Computed values

[r2SCAN+U] LaMnO3 (Pm-3m): calculated band gap = 0.00 eV; vs expt.: LaMnO3 (orthorhombic perovskite, Pnma): band gap = 1.3 eV
[r2SCAN+U] CsCaPuBr6 (P-31c): magnetization = 0.15 T
[HSE06] a-Ta28.57O71.43, interstitial Cu, site-to-site average (remark: this method missed its lab check; a learned potential made the glass; only 2 of 6 sites gave a value): vertical charge transition level above the VBM, charge -1 to 0 = 2.70 eV, vertical trap depth below the conduction band edge for q = -1 → 0 = 2.13 eV
[r2SCAN with HSE06 band edges] PdSe (#135), substitutional S impurity at the Se site, Wyckoff site 8g, x = 0.4, y = 0.9, z = 0.25, growth conditions minimizing the defect's E_form: defect formation energy at the valence band maximum (q = 0) = 0.05 eV
[r2SCAN+rVV10 with HSE06 band edges] Pm-3m SrTiO3 (110)/I4/mmm Bi2O2Se (103): valence band offset (SrTiO3 relative to Bi2O2Se) = -1.68 eV
[PBEsol] Mn2GeSe4 (#121) (remark: doubtful): harmonic mean of the directional hole effective masses = 1.305 m_0
[r2SCAN+rVV10] C16H18O6 (#2): distance to the convex hull = 178 meV/atom, cohesive energy of the solid = 4.91 eV/atom, mass per unit volume = 1.48 g/cm³
[r2SCAN+U] LuCu2O4 (#15): mean atomic volume = 10.5 Å³/atom